DFT results

r2SCAN meta-GGA run on orthorhombic Ca₅Al₂Ge₂N₈ in Pbcn finished: conduction-band density-of-states effective mass = 0.37 mₑ, effective density of states at the conduction band edge at 300 K = 5.6e+18 cm⁻³, energy distance from the lowest conduction band to the next = 0.14 eV, m_h* = 1.1 mₑ, hole DOS mass m_dh = 2.4 mₑ, hole effective density of states (Nv) at 300 K = 9.1e+19 cm⁻³
r2SCAN+rVV10 run on P2₁/c LaTaO₄(011) covered by Pnma TiSi(001) finished: smallest cross-interface atomic separation = 1.71 angstrom, potential step due to the interface dipole = -0.15 eV
r2SCAN meta-GGA run on tetragonal CaTi₂Pd₉ in P4/mmm finished: unscreened Drude plasma energy = 3.14 eV, smallest principal value of unscreened ħω_p = 2.99 eV, lowest volume plasmon energy E_p = 9.10 eV, −ε′/ε″ (633 nm) = 0.13, solar energy absorption of an opaque layer = 40 %, T_vis of a 10 nm film = 16 %
r2SCAN+rVV10 run on monoclinic HgSn₃SbP in P2₁/m, interstitial N atom finished: single-atom nitrogen binding energy in the host = -0.31 eV, relaxation volume of one N interstitial = 15.7 Å3, N-induced change in net cell magnetic moment (one atom added) = 0.00 Bohr magnetons
r2SCAN meta-GGA run on CaCoGa4 in Pmma finished: abs. cross section per particle volume (small sphere in water, 400–700 nm) = 11 μm²/μm³, abs. cross section per particle volume (small sphere in water, 700–1350 nm) = 3.3 μm²/μm³
r2SCAN+rVV10 run on BaAsN in C2/m finished: modulus of the arsenic nuclear quadrupole coupling e²Qq/h = 211 MHz, highest NQR transition frequency for As = 110 MHz, V_zz(N) = 7.13 ×10²¹ V/m², electric field gradient asymmetry η at the nitrogen nucleus = 0.54, modulus of the nitrogen nuclear quadrupole coupling e²Qq/h = 3.52 MHz, highest NQR transition frequency for N = 3.12 MHz
r2SCAN shifted to the HSE06 gap run on hexagonal NaV(NH₃)O₃ in P6₃ finished: direct absorption onset at α = 1 μm⁻¹ = 5.52 eV, calculated absorption onset relative to the band gap = 0.12 eV, direct absorption onset at α = 10 μm⁻¹ = 5.55 eV, optical absorption coefficient for vertical transitions at a wavelength of 589 nm = 0.00 per μm, maximum theoretical PV efficiency for a 0.5-micrometer-thick absorber (direct absorption only) = 0.0 %
DFT (PBEsol) run on tetragonal Hf₂GeN₄ in I-42d, +2.4% uniaxial strain along [001], other dimensions held finished: softest optical mode frequency at q = 0 (negative if unstable) = 71.97 cm⁻¹, mean high-frequency relative permittivity = 7.666, polarization-averaged long-wavelength refractive index = 2.769, Δn (n_e − n_o) = 0.132
r2SCAN meta-GGA run on hexagonal Nb₃NiAl₃Ge₂ in P-62m finished: imaginary part of the dielectric constant due to interband transitions at 3 eV = 17, imaginary part of the dielectric constant due to interband transitions at 5 eV = 16
r2SCAN+rVV10 run on Ba2ZnBiAs in P21/m (remark: without LO-TO splitting) finished: maximum zone-center phonon frequency (no LO-TO splitting) = 256 cm⁻¹
r2SCAN meta-GGA run on SrPbSeO6 in P312, on the lattice of SrPbTeO6 finished: static dielectric constant κ = 13.8
r2SCAN meta-GGA run on amorphous Co₀.₇₁W₀.₁₅Zr₀.₁₄ alloy (remark: a learned potential made the glass) finished: mass density = 10.397 g/cm3, energy of formation = 0.111 eV per atom
r2SCAN shifted to the HSE06 gap run on Lu2S3 in Pnma finished: calculated absorption onset relative to the band gap = 0.65 eV, direct absorption onset at α = 10 μm⁻¹ = 2.95 eV, optical absorption coefficient for vertical transitions at a wavelength of 589 nm = 0.87 per μm, maximum theoretical PV efficiency for a 0.5-micrometer-thick absorber (direct absorption only) = 13.7 %
r2SCAN meta-GGA run on Eu2ScNbO7 in Imma finished: magnetization M = 1.09 μ_B/atom
r2SCAN meta-GGA run on tetragonal PrNi₂B₂C in I4/mmm finished: ρ_a(300 K) = 14 μΩ cm, c-axis resistivity at 300 K = 24 μΩ cm [experiment: resistivity = 33 μΩ cm (single crystal, in the basal plane, 295 K, dc four-probe)]
r2SCAN+rVV10 run on BaZnOTe in P3m1 finished: E_f = -1.86 eV per atom